Hf2ZrS4Te2 (P3m1), at 4 GPa / r2SCAN+D3(BJ) / calculated band gap E<sub>g</sub> 0.00 eV
tetragonal Ca<sub>2</sub>MnRh<sub>4</sub>P<sub>3</sub> (P-4m2) / r2SCAN / volume per atom 16.2 Å^3/atom
W2Nb (Cmmm) / WC / near-Fermi-level density of states (DOS, window half-width ≈ 0.2 eV) 0.446 states/eV per atom
hexagonal tantalum nitride (P-62m), at p = 2 GPa / PBEsol / volume per atom 11.1 Å^3/atom [experiment: TaN (P-62m) at ambient pressure: volume 11.34 Å³/atom (diffraction)]
trigonal Eu<sub>2</sub>H<sub>3</sub>Br (P-3m1) / r2SCAN shifted to the HSE06 gap / calculated E<sub>onset</sub> − E<sub>g</sub> 0.31 eV / lowest photon energy with direct absorption coefficient α<sub>dir</sub> ≥ 10 μm⁻¹ 2.23 eV / absorption coefficient at 589 nm from direct transitions 7.8 per μm / ideal solar cell efficiency for a 0.5 μm thick absorber with direct absorption only 22.2 %
tetragonal silver metaborate (I-42d), electrons / r2SCAN + SOC / Seebeck coefficient (1e+18 cm⁻³ doping, 300 K) -400 μV K⁻¹ / Seebeck coefficient (1e+19 cm⁻³ doping, 300 K) -210 μV K⁻¹ / Seebeck coefficient (1e+20 cm⁻³ doping, 300 K) -67 μV K⁻¹
CaZr2Ir2 (I4/mmm) / r2SCAN / rigidity modulus 33.5 GPa / elastic modulus 92.3 GPa / Poisson's ratio ν 0.38 / crystal density 8.99 g cm⁻³ / modulus of hydrostatic compression 125 GPa / A^U 0.45
monoclinic Cs<sub>4</sub>Pb<sub>9</sub> (P2<sub>1</sub>/c) / r2SCAN / ΔE<sub>hull</sub> 0.0 meV/atom / cohesive energy per atom 2.49 eV/atom / crystal density 6.46 g cm⁻³ / E<sub>form</sub> (SOC) -0.368 eV/atom
hexagonal LaPd<sub>5</sub> (P6/mmm) / r2SCAN / phonon energy at 50% accumulation of the 77 K electrical resistivity 6.7 meV
triclinic LuBi<sub>3</sub>O<sub>6</sub> (P1) / r2SCAN+U / crystal density 8.96 g cm⁻³ / energy relative to competing phases 42 meV/atom
monoclinic Ti<sub>6</sub>NS<sub>2</sub> (C2/m) / r2SCAN / (ρλ)_max (worst transport axis) 23.9 ×10⁻¹⁶ Ω m²
orthorhombic yttrium scandate (Ibca), zirconium-for-yttrium substitution, 8e site (0, 0.25, 0.04) / HSE06 / full width at half maximum of the emission band at 300 K for hole capture at charge 0 0.72 eV
Er(OH)Se (P63mc) / r2SCAN+rVV10 / formation energy per atom -2.21 eV/atom
orthorhombic ZnBeTe<sub>2</sub> (Pmn2<sub>1</sub>), aluminum-for-beryllium substitution, defect formation energy minimized over growth conditions / r2SCAN+rVV10 with HSE06 band edges / formation energy (charge +1, Fermi level at VBM) -0.68 eV / formation energy (charge -1, Fermi level at VBM) 3.75 eV
Ge-Ti-Si-Ta-O glass (cation ratio Ge:Ti:Si:Ta = 33:27:24:16) / r2SCAN with HSE06's shift (remark: a learned potential made the glass) / calculated Tauc bandgap E<sub>g</sub> 4.775 eV / refractive index at a wavelength of 633 nm 1.784
La12Co6Ag (Im-3) / r2SCAN / number of interstitial electrons per formula unit 0.59
rhombohedral Ir<sub>3</sub>Pt (R-3m) / r2SCAN / B<sub>0</sub> 346 GPa
tetragonal CaCeO<sub>2</sub>Te (I4mm) / r2SCAN / Ce 5d orbital occupancy per atom 1.6 / cerium 5d band centre (filled states only, valence band top at zero) -3.82 eV / Ce 4f orbital occupancy per atom 1.0 / cerium 4f band centre (filled states only, valence band top at zero) -2.12 eV / O 2p orbital occupancy per atom 4.8 / oxygen 2p band centre (filled states only, valence band top at zero) -3.53 eV
tetragonal RuNi<sub>2</sub>Pt<sub>2</sub>Pd (I-4m2) / HSE12 / calculated band gap E<sub>g</sub> 0.00 eV
tetragonal Y<sub>4</sub>MgAl<sub>3</sub> (P4/mmm) / r2SCAN / DOS at E<sub>F</sub> 0.47 per eV per atom
CuBe2GaTe4 (I-42m) / r2SCAN / formation energy per atom -0.39 eV/atom
wurtzite magnesium telluride (P6<sub>3</sub>mc), uniaxially strained by -4.5% along [11-20] / HSE06 / calculated minimum direct band gap 3.127 eV / harmonic average of the effective mass of holes over crystal directions 0.494 m₀ / strain energy per atom 8.581 meV/atom / uniaxial stress (tension positive) -1.832 GPa [experiment: unstrained MgTe (β, wurtzite, P63mc): band gap 3.49 eV (direct)]
orthorhombic TiCo<sub>2</sub>B<sub>4</sub> (Immm), (1 0 1) surface plane, terminated by B over Co / r2SCAN / E<sub>vac</sub> − E<sub>F</sub> 5.20 eV
monoclinic GdCrBr<sub>6</sub> (C2) / r2SCAN+U+rVV10 / magnetic moment 0.50 Bohr magnetons per atom